Simulation summary

| compound | space group | theory | remark | result | experiment |
|---|---|---|---|---|---|
| olivine-type Mg2SiSe4 | - | r2SCAN+rVV10 | - | lattice thermal conductivity κa at 300 K from r2SCAN BTE calculations 2.32 W/(m·K); b-axis lattice thermal conductivity at 300 K from the Boltzmann transport equation with r2SCAN 3.10 W/(m·K); c-axis lattice thermal conductivity at 300 K from the Boltzmann transport equation with r2SCAN 4.57 W/(m·K); phonon mean free path at 50% cumulative lattice thermal conductivity at 300 K (BTE, r2SCAN) 35.9 nm; isotope-pure κph at T = 300 K, averaged over directions (BTE, r2SCAN) 3.43 W/(m·K); four-phonon scattering rate of heat-carrying phonons normalized to their total rate at 300 K (Boltzmann equation, r2SCAN functional) 6.0 % | - |
| Ba6ThO8 | Fm-3m | r2SCAN | - | lattice thermal conductivity κa at 300 K from r2SCAN BTE calculations 1.60 W/(m·K); b-axis lattice thermal conductivity at 300 K from the Boltzmann transport equation with r2SCAN 1.60 W/(m·K); c-axis lattice thermal conductivity at 300 K from the Boltzmann transport equation with r2SCAN 1.60 W/(m·K); phonon mean free path at 50% cumulative lattice thermal conductivity at 300 K (BTE, r2SCAN) 5.6 nm; isotope-pure κph at T = 300 K, averaged over directions (BTE, r2SCAN) 1.60 W/(m·K); four-phonon scattering rate of heat-carrying phonons normalized to their total rate at 300 K (Boltzmann equation, r2SCAN functional) 16.3 % | - |
| strontium orthoplumbate | Pbam | r2SCAN | - | lattice thermal conductivity κa at 300 K from r2SCAN BTE calculations 5.92 W/(m·K); b-axis lattice thermal conductivity at 300 K from the Boltzmann transport equation with r2SCAN 6.02 W/(m·K); c-axis lattice thermal conductivity at 300 K from the Boltzmann transport equation with r2SCAN 8.86 W/(m·K); phonon mean free path at 50% cumulative lattice thermal conductivity at 300 K (BTE, r2SCAN) 56.2 nm; isotope-pure κph at T = 300 K, averaged over directions (BTE, r2SCAN) 6.95 W/(m·K); four-phonon scattering rate of heat-carrying phonons normalized to their total rate at 300 K (Boltzmann equation, r2SCAN functional) 5.8 % | - |
| SbAsTe3 | C2/m | r2SCAN+rVV10 | - | lattice thermal conductivity κa at 300 K from r2SCAN BTE calculations 0.66 W/(m·K); b-axis lattice thermal conductivity at 300 K from the Boltzmann transport equation with r2SCAN 1.78 W/(m·K); c-axis lattice thermal conductivity at 300 K from the Boltzmann transport equation with r2SCAN 1.09 W/(m·K); phonon mean free path at 50% cumulative lattice thermal conductivity at 300 K (BTE, r2SCAN) 15.1 nm; isotope-pure κph at T = 300 K, averaged over directions (BTE, r2SCAN) 1.17 W/(m·K); four-phonon scattering rate of heat-carrying phonons normalized to their total rate at 300 K (Boltzmann equation, r2SCAN functional) 10.0 % | - |
| Y2ScN3 | P-3m1 | r2SCAN | - | lattice thermal conductivity κa at 300 K from r2SCAN BTE calculations 12.10 W/(m·K); b-axis lattice thermal conductivity at 300 K from the Boltzmann transport equation with r2SCAN 12.10 W/(m·K); c-axis lattice thermal conductivity at 300 K from the Boltzmann transport equation with r2SCAN 11.20 W/(m·K); phonon mean free path at 50% cumulative lattice thermal conductivity at 300 K (BTE, r2SCAN) 19.8 nm; isotope-pure κph at T = 300 K, averaged over directions (BTE, r2SCAN) 11.81 W/(m·K); four-phonon scattering rate of heat-carrying phonons normalized to their total rate at 300 K (Boltzmann equation, r2SCAN functional) 9.0 % | - |
| SrGa2N2 | R-3m | r2SCAN | - | lattice thermal conductivity κa at 300 K from r2SCAN BTE calculations 14.41 W/(m·K); b-axis lattice thermal conductivity at 300 K from the Boltzmann transport equation with r2SCAN 14.41 W/(m·K); c-axis lattice thermal conductivity at 300 K from the Boltzmann transport equation with r2SCAN 15.89 W/(m·K); phonon mean free path at 50% cumulative lattice thermal conductivity at 300 K (BTE, r2SCAN) 35.4 nm; isotope-pure κph at T = 300 K, averaged over directions (BTE, r2SCAN) 15.28 W/(m·K); four-phonon scattering rate of heat-carrying phonons normalized to their total rate at 300 K (Boltzmann equation, r2SCAN functional) 5.4 % | - |
| 1T-PtSe2 | P-3m1 | r2SCAN+rVV10 | without scattering by electrons | lattice thermal conductivity κa at 300 K from r2SCAN BTE calculations 54.08 W/(m·K); b-axis lattice thermal conductivity at 300 K from the Boltzmann transport equation with r2SCAN 54.08 W/(m·K); c-axis lattice thermal conductivity at 300 K from the Boltzmann transport equation with r2SCAN 3.02 W/(m·K); isotope-pure κph at T = 300 K, averaged over directions (BTE, r2SCAN) 39.29 W/(m·K); lattice thermal conductivity along the most conductive direction at 300 K (BTE, r2SCAN) 54.08 W/(m·K) | thermal conductivity = 38.9 W/(m K) (in the basal plane, 42 nm thick flake, from Eg mode, optothermal Raman), thermal conductivity = 4.6 W/(m K) (give or take 0.7, along c, at room temperature, by frequency-domain thermoreflectance, on a bulk crystal) |
| zinc-blende beryllium selenide | - | r2SCAN | - | lattice thermal conductivity κa at 300 K from r2SCAN BTE calculations 100.19 W/(m·K); b-axis lattice thermal conductivity at 300 K from the Boltzmann transport equation with r2SCAN 100.19 W/(m·K); c-axis lattice thermal conductivity at 300 K from the Boltzmann transport equation with r2SCAN 100.19 W/(m·K); phonon mean free path at 50% cumulative lattice thermal conductivity at 300 K (BTE, r2SCAN) 124.2 nm; isotope-pure κph at T = 300 K, averaged over directions (BTE, r2SCAN) 239.99 W/(m·K); four-phonon scattering rate of heat-carrying phonons normalized to their total rate at 300 K (Boltzmann equation, r2SCAN functional) 7.8 % | - |